First-principles data

r2SCAN predicts that TaC in R-3m has a shear modulus of 205 GPa and a Young's modulus of 507 GPa. In experiments on TaC (Fm-3m), the shear modulus is 216 GPa (room-temperature experiment of Brown et al. 1966) and the Young's modulus is 550 GPa.

r2SCAN+U predicts that VS3O9 in Cc, monoclinic has a shear modulus of 12.1 GPa, a Young's modulus of 32.3 GPa, a Poisson ratio of 0.33, a density of 2.69 g/cm³, a hydrostatic bulk modulus of 23.6 GPa and a universal anisotropy index of 4.2.